cubic UGa3 (Pm-3m); r²SCAN; E above hull: 0.0 meV per atom; cohesive energy of the solid: 3.89 eV/atom; N(EF): 0.41 per eV per atom; unenhanced Sommerfeld coefficient γ: 3.88 mJ/(mol K²); density: 9.63 g cm⁻³; DFT+SOC formation energy: -0.399 eV/atom; vs measured: Sommerfeld coefficient 54 mJ/(mol K²), density 9.686 g/cm³ (Cu3Au type, X-ray density), formation enthalpy -102 kJ/mol, or -0.265 eV/atom (Cu3Au type, 298 K, dynamic differential calorimetry)
orthorhombic Sr2PtAgSn2 (Pmc21); r²SCAN; E above hull: 38 meV per atom; cohesive energy of the solid: 3.83 eV/atom; N(EF): 0.49 per eV per atom; unenhanced Sommerfeld coefficient γ: 6.96 mJ/(mol K²); density: 7.70 g cm⁻³; DFT+SOC formation energy: -0.709 eV/atom
orthorhombic Y4GaTe3 (Cmmm); r2SCAN+rVV10; E above hull: 11 meV per atom; cohesive energy of the solid: 4.91 eV/atom; N(EF): 0.32 per eV per atom; unenhanced Sommerfeld coefficient γ: 6.08 mJ/(mol K²); density: 5.90 g cm⁻³; DFT+SOC formation energy: -1.410 eV/atom
hexagonal Nb4InSiC2 (P-6m2); r²SCAN; E above hull: 68 meV per atom; cohesive energy of the solid: 6.57 eV/atom; N(EF): 0.39 per eV per atom; unenhanced Sommerfeld coefficient γ: 7.44 mJ/(mol K²); density: 7.51 g cm⁻³
mohite (Cu2SnS3); r²SCAN; E above hull: 19 meV per atom; cohesive energy of the solid: 3.74 eV/atom; N(EF): 0.006 per eV per atom; unenhanced Sommerfeld coefficient γ: 0.078 mJ/(mol K²); density: 4.74 g cm⁻³; DFT+SOC formation energy: -0.419 eV/atom; vs measured: density 4.708 g/cm³ (monoclinic, single crystal, X-ray density), formation enthalpy -263.8 kJ/mol (powder, measured enthalpy of 2CuS + SnS reaction)
orthorhombic Sc7Co2S2 (Imm2); r²SCAN; E above hull: 15 meV per atom; cohesive energy of the solid: 4.82 eV/atom; N(EF): 0.58 per eV per atom; unenhanced Sommerfeld coefficient γ: 15.2 mJ/(mol K²); density: 4.07 g cm⁻³
Pt2ZrGa (Cmcm); r²SCAN; E above hull: 34 meV per atom; cohesive energy of the solid: 6.03 eV/atom; N(EF): 0.26 per eV per atom; unenhanced Sommerfeld coefficient γ: 2.44 mJ/(mol K²); density: 13.68 g cm⁻³; DFT+SOC formation energy: -1.032 eV/atom
monoclinic La4P2TeS (P2/m); r2SCAN+rVV10; E above hull: 35 meV per atom; cohesive energy of the solid: 5.72 eV/atom; N(EF): 0.41 per eV per atom; unenhanced Sommerfeld coefficient γ: 7.68 mJ/(mol K²); density: 5.65 g cm⁻³; DFT+SOC formation energy: -2.021 eV/atom
monoclinic Ti2Mn4Ga3C3 (C2/c); r²SCAN; E above hull: 78 meV per atom; cohesive energy of the solid: 4.86 eV/atom; N(EF): 0.44 per eV per atom; unenhanced Sommerfeld coefficient γ: 12.5 mJ/(mol K²); density: 6.45 g cm⁻³
tetragonal Ni12Ga3Sn (P4/mmm); r²SCAN; E above hull: 8 meV per atom; cohesive energy of the solid: 4.46 eV/atom; N(EF): 0.56 per eV per atom; unenhanced Sommerfeld coefficient γ: 21.0 mJ/(mol K²); density: 9.35 g cm⁻³; DFT+SOC formation energy: -0.234 eV/atom
rhombohedral BaNi6Ga12 (R-3m); r²SCAN; E above hull: 96 meV per atom; cohesive energy of the solid: 3.72 eV/atom; N(EF): 0.32 per eV per atom; unenhanced Sommerfeld coefficient γ: 14.2 mJ/(mol K²); density: 7.46 g cm⁻³
NiRh2PtAl4 (R-3m); r²SCAN; E above hull: 70 meV per atom; cohesive energy of the solid: 5.41 eV/atom; N(EF): 0.59 per eV per atom; unenhanced Sommerfeld coefficient γ: 11.12 mJ/(mol K²); density: 8.92 g cm⁻³; DFT+SOC formation energy: -0.951 eV/atom